First-principles data

C8H2I4O4 in C2/m (at 4.5 GPa) was studied in HSE06+D3, where its calculated minimum direct band gap equals 2.656 eV and its hole effective mass mh* harmonically averaged over directions equals 0.653 mₑ.
Within DD-RSH-CAM, SnZrO₄ in Cmmm, No. 65 is found to have a calculated minimum direct band gap of 5.034 eV.
Within r2SCAN-L, La2AgAuO4 in P-1 (-1% uniaxial strain along [010]) is found to have a calculated minimum direct band gap of 1.989 eV.
anatase TiO2 in I41/amd (-0.75% uniaxial strain along [100]) was studied in r²SCAN, where its calculated minimum direct band gap equals 2.884 eV. Measurements on unstrained TiO2 (anatase, I41/amd) find a smallest direct gap of 3.98 eV (experiment quoted from earlier work).
NbLa₂LiO₆ in P2₁/c, No. 14 ((001)-plane biaxial strain: +2.4%) was studied in GGA-PBEsol, where its calculated minimum direct band gap equals 3.491 eV.
3R-molybdenum diselenide (under uniaxial strain of -3% in the [112̄0] direction) was studied in GFN1-xTB (tight binding) (remark: doubtful: it relaxed to a cell whose proportions differ from the given one's by over 8%), where its calculated minimum direct band gap equals 1.302 eV. When unstrained MoSe2 (P63/mmc) is measured, the smallest direct gap is 1.47 eV (single crystal, optical absorption).
Within r2SCANh, Ge₂Si in P3̄m1, No. 164 ((0001)-plane biaxial strain: -0.75%) is found to have a calculated minimum direct band gap of 1.313 eV.
Within B3PW91, BeHg3SeTe3 in Amm2 (at 2 GPa) is found to have a calculated minimum direct band gap of 0.956 eV and a median photon energy hν for optical transitions of 4.567 eV.
Within HISS, NbTaMg₄N₆ in C2, No. 5 is found to have a calculated minimum direct band gap of 3.838 eV.
AgSnGaF6 in P312 (-3% biaxial strain in the (11-20) plane) was studied in HSE03, where its calculated minimum direct band gap equals 4.128 eV.
Nb₂LiKO₆ in R3m, No. 160 was studied in r2SCAN+D3(BJ)-ATM, where its calculated minimum direct band gap equals 3.006 eV.
SnSi₃ in Imm2, No. 44 (under uniaxial strain of -0.8% in the [001] direction) was studied in r²SCAN, where its calculated minimum direct band gap equals 0.513 eV.